DFT results

## SrTa2O6 (P4/mmm), +2% biaxial strain in the (001) plane
TPSS results
volume: 14.4 Å³ per atom
experiment: unstrained SrTa2O6 (Pnma): volume 13.12 Å³/atom (diffraction)

## rhombohedral Na₃In₃SnO₈ (R3̄m)
r2SCAN shifted to the HSE06 gap results
onset of direct absorption at 1 per μm: 4.25 eV
theoretical onset above band gap: 0.45 eV
onset of direct absorption at 10 per μm: 4.74 eV
direct absorption at 589 nm: 0.00 per μm
efficiency of an ideal solar cell 0.5 μm thick by direct absorption: 0.0 %

## HoPaS4 (P2/m)
r2SCAN+rVV10 results
hole density of states mass: 1.9 m_e
effective density of valence states at 300 K: 6.4e+19 per cm³
distance to the next valence band: 0.50 eV

## orthorhombic BaIrBi₃ (Pmn2₁)
r2SCAN+rVV10 results
reflectance (450 nm): 49 %
reflectance (550 nm): 48 %
reflectance (633 nm): 49 %
reflectance (650 nm): 49 %